CdNaSi (P4/nmm, no. 129) | PET-MAD-S 1.6 (machine-learned potential) | lowest optical phonon at the zone centre (negative if imaginary) 76.24 cm⁻¹
Cu3Ir2Ni3 (P2/c, no. 13), (2+2) SL | PBE | density of states within about 0.4 eV of the Fermi level 1.194 states/eV per atom | spin polarisation near the Fermi level -26.78 % | largest spin moment on one atom 0.488 μB
CrVO4-type GaO4P | HSE06 | calculated least direct gap 5.56 eV | density 4.38 g/cm³ | energy above competing phases 74 meV/atom; vs measured: GaO4P (P3121): band gap 7.1 eV; GaO4P (trigonal, P3121): density 3.567 g/cm³
LiNi3FeO5 (Cm), transition: Néel | PBE+U linear response | Curie-Weiss temperature by linear response -302 K | magnon bandwidth by linear response 117 meV | magnon speed by linear response 22.3 km/s
HgSc2S4 (Fd-3m) | r2SCAN | formation energy -1.65 eV/atom
rutile TiO2 (P42/mnm) | r2SCAN (remark: doubtful: two programs disagree under PBEsol) | lowest optical phonon at the zone centre (negative if imaginary) 76.91 cm⁻¹
C4CaNiSc2 (Immm, no. 71) | r2SCAN | density 4.08 g/cm³ | cohesive energy 5.93 eV/atom | states at Fermi level 0.40 per eV per atom
Li2PRb (Pmmn, no. 59) | LAK | density 2.35 g/cm³ | energy above competing phases -17 meV/atom
La3PbTe4 (Pm-3m, no. 221) | LDA (remark: doubtful) | energy of mixing from LaTe and PbTe in the Fm-3m structure 36.13 meV/atom
MnN2Th (P3121, no. 152) | r2SCAN | calculated band gap 0.96 eV
Ba4Ge4H (Pmm2, no. 25), (001) facet | r2SCAN+rVV10 | surface energy 0.37 J/m2
corundum-type In2O3, (0001)-plane biaxial strain: +3.6% | PBE | energy relative to the unstrained cell 29.04 meV/atom | mean in-plane stress, positive in tension 9.691 GPa
NaLiO (F-43m) | PBEsol | calculated band gap 3.00 eV
hexagonal Li2O2 (P63/mmc, no. 194) | HSE06 | calculated least direct gap 4.44 eV; vs measured: optical gap 3.0 eV (powder, 295 K, UV/Vis diffuse reflectance)
GaSb grown in a hydrogen ambient (10^−1 bar, 700 °C, anion share 1) with Zn at a doping level of 10^19.5 cm⁻³ and given a post-growth anneal at 400 °C | VASP (PBEsol) | log10 of the holes per cm³ 19.55 | log10 of the compensating charge per cm³ 15.1 | log10 of the solubility per cm³ 20.81 | supersaturation -0.792 eV
rhombohedral perovskite CuLaO3 | r2SCAN | harmonic heat capacity per volume at 298 K by r2SCAN 2.96 MJ/(m³·K)